Computed values

We ran vdW-DF3-opt2 on BiMgO2Br in P2_1/m and found that its formation enthalpy is -1.81 eV per atom.
When an isolated sheet of WSeTe is calculated with rev-vdW-DF2 (remark: doubtful), the valence band maximum below the vacuum level is 5.51 eV.
When Tl3GaF6 in Fm-3m is calculated with r2SCAN meta-GGA, the optical dielectric constant is 3.15, the wavenumber of the lowest optical phonon at the Γ point is -87 cm^-1 and the highest phonon frequency at Γ with the non-analytical term correction is 547 cm^-1.
When YNiSb in F-43m is calculated with r2SCAN meta-GGA, the mean linear thermal expansion coefficient at 300 K within the full quasi-harmonic approximation (r2SCAN) is 11.8 ppm/K and the fraction of the positive thermal expansion cancelled by negative-Grüneisen phonons at 300 K (r2SCAN) is 0.0 %.
When K2PbO2 in Cm is calculated with HSE06+D3, the theoretical smallest direct gap is 3.48 eV and the energy relative to competing phases is 60 meV atom⁻¹.
We ran r2SCAN meta-GGA on BaPt2B2 in Cmcm and found that its photon-energy span of the hyperbolic band is 0.00 eV, its chroma √(a*² + b*²) is 9, its lightness index L* is 53, its redness (a*) is 2, its b* component in CIE L*a*b* color space is -9 and its lowest plasma energy Ep over electric-field directions is 1.03 eV.
When FeNbMo2Se8 in Pmm2 is calculated with r2SCAN+rVV10 (remark: the magnetic order is undecided), the largest site-resolved magnetic moment is 1.85 Bohr magnetons, the magnetization is 0.05 T, the magnitude of the spin polarization at the Fermi level is 83 % and the energy by which FM order is favored over the best competing order is 1 meV per magnetic atom.
We ran r2SCAN meta-GGA on chalcopyrite-type LiPN2 (at 15 GPa) and found that its volume per atom is 8.5 Å³/atom. When LiPN2 (I-42d) at ambient pressure is measured, the volume is 9.31 Å³/atom (diffraction).